- MoW3Si2 (space group Fmm2, no. 42), +2% axial strain in the [100] direction: CHGNet 0.3.0 (machine-learned potential) volume per atom 15 A^3/atom
- Ag2AlGaO4 (space group P-3m1), 1 + 1 superlattice: HSE volume per atom 12 A^3/atom
- Y6As2TeSe3 (space group C2/m, no. 12): r2SCAN+rVV10 volume per atom 25 A^3/atom
- V5B6 (space group Cmmm, no. 65): r²SCAN volume per atom 9 A^3/atom
- Zn2Ti2C (space group R-3m, no. 166): r²SCAN volume per atom 14 A^3/atom
- ZnMg3O4 (space group P3m1, no. 156): r²SCAN volume per atom 12 A^3/atom
- Hf5Si3 (space group P63/mcm): r²SCAN volume per atom 18 A^3/atom
- AuCd2TlS4 (space group I4/m, no. 87): r²SCAN volume per atom 24 A^3/atom
- SnCd3AsPSe2 (space group Pmm2, no. 25): HSEsol volume per atom 27 A^3/atom
- Ga5NPAs3 (space group P1, no. 1), ordered P1 structure with 40% unlike-atom pairs: PET-OMat-S (machine-learned potential) volume per atom 20 A^3/atom
- Hf4Mo (space group R-3m): GGA-PBEsol volume per atom 20 A^3/atom
- CaGeTe2 (space group R-3m): HSE volume per atom 30 A^3/atom
- Tl4TeSe2 (space group Cmcm): r2SCAN+rVV10 volume per atom 32 A^3/atom
- FeCoPt2 (space group I4/mmm): r²SCAN volume per atom 14 A^3/atom
- hexagonal gadolinium oxysulphide (space group P-3m1, no. 164): HSE volume per atom 17 A^3/atom [measured: volume 17.12 Å³/atom (diffraction)]
- Ga3InN4 (space group R3m, no. 160): AM05 volume per atom 13 A^3/atom